When theta-aluminum(III) oxide (space group C2/m) is calculated with DFT-PBEsol, the volume is 9.4 Å³ per atom. As measured, it has a volume of 9.37 Å³/atom (diffraction).
We ran DFT-r2SCAN on Ti3B4C (space group P63/mmc) (spin-orbit: if heavy) and found that its resistivity at 300 K of a square wire 8 nm wide in r2SCAN, with any correction for spin-orbit coupling is 29.8 μΩ cm.